{"compound": "Cd2BiSbI4", "space_group": "P2/m, no. 10", "method": "r2SCAN+rVV10", "volume [A^3/atom]": 36.4}
{"compound": "Mg0.233Y0.767S", "space_group": "Fm-3m", "system": "random alloy", "method": "r2SCAN", "volume [A^3/atom]": 20.5}
{"compound": "Zn4SnS3Se2", "space_group": "Imm2, no. 44", "method": "optPBE-vdW", "volume [A^3/atom]": 24.2}
{"compound": "AlCuAgTi", "space_group": "F-43m, no. 216", "method": "PBEsol", "volume [A^3/atom]": 14.7}
{"compound": "UCrBa2O6", "space_group": "Fm-3m, no. 225", "method": "r2SCAN+U", "volume [A^3/atom]": 14.4}
{"compound": "AuBiK2Cl6", "space_group": "P1, no. 1", "method": "r2SCAN+rVV10", "volume [A^3/atom]": 30.1}
{"compound": "BaSn2", "space_group": "P-3m1", "method": "HSE06+D3", "volume [A^3/atom]": 33.6, "experiment": "volume 34.65 Å³/atom (293 K, diffraction)"}
{"compound": "Ga2IrRuY", "space_group": "I-4m2, no. 119", "method": "r2SCAN", "volume [A^3/atom]": 17.8}
{"compound": "CrCdRbBr6", "space_group": "P312, no. 149", "method": "r2SCAN+U+rVV10", "volume [A^3/atom]": 33.7}
{"compound": "Bi2SbAsSe2Te4", "space_group": "Pm, no. 6", "method": "LDA", "volume [A^3/atom]": 29.4}
{"compound": "NaK2BP2", "space_group": "C2/m, no. 12", "method": "HSE06", "volume [A^3/atom]": 27.3, "experiment": "volume 27.16 Å³/atom (diffraction)"}
{"compound": "InAu3Sc4", "space_group": "R-3m, no. 166", "system": "biaxially strained by +1% in the (10-10) plane", "method": "PET-OMat-S (machine-learned potential)", "volume [A^3/atom]": 20.7}
{"compound": "arsenic mononitride", "space_group": "C2/m, no. 12", "method": "r2SCAN+rVV10", "volume [A^3/atom]": 23.6}
{"compound": "plutonium", "space_group": "Fddd, no. 70", "method": "PBEsol", "volume [A^3/atom]": 16.8, "experiment": "Pu (P21/m): volume 20.03 Å³/atom (diffraction)"}
{"compound": "wurtzstannite copper zinc tin sulfide", "system": "biaxially strained by -2.4% in the (010) plane", "method": "PBEsol", "volume [A^3/atom]": 19.0, "experiment": "unstrained Cu2ZnSnS4 (I-4): volume 20.02 Å³/atom (293 K, diffraction)"}
{"compound": "AgAlSiTe4", "space_group": "I-4", "system": "+2.4% uniaxial strain along [001]", "method": "B1WC", "volume [A^3/atom]": 29.6}
{"compound": "Lu4N3", "space_group": "I4/mmm, no. 139", "method": "vdW-DF2", "volume [A^3/atom]": 16.4}
{"compound": "Sc7Ti2TaN10", "space_group": "P-1", "method": "r2SCAN", "volume [A^3/atom]": 10.8}
{"compound": "SnNiMg", "space_group": "F-43m, no. 216", "method": "r2SCAN", "volume [A^3/atom]": 18.6}
{"compound": "cadmium(II) chloride", "space_group": "R-3m, no. 166", "method": "HSE06+D3", "volume [A^3/atom]": 24.4, "experiment": "volume 24.94 Å³/atom (diffraction)"}
{"compound": "Ag2Gd", "space_group": "I4/mmm, no. 139", "method": "r2SCAN", "volume [A^3/atom]": 21.8, "experiment": "volume 21.84 Å³/atom (diffraction)"}
{"compound": "BiLuO2", "space_group": "R-3m, no. 166", "method": "r2SCAN", "volume [A^3/atom]": 17.5}
{"compound": "Mg2Cd4S3Se3", "space_group": "P3m1", "system": "at 1.5 GPa", "method": "PBEsol+D3", "volume [A^3/atom]": 24.4}
{"compound": "Np3Cs7O6Cl12", "space_group": "I-43d, no. 220", "method": "r2SCAN+U", "volume [A^3/atom]": 30.9}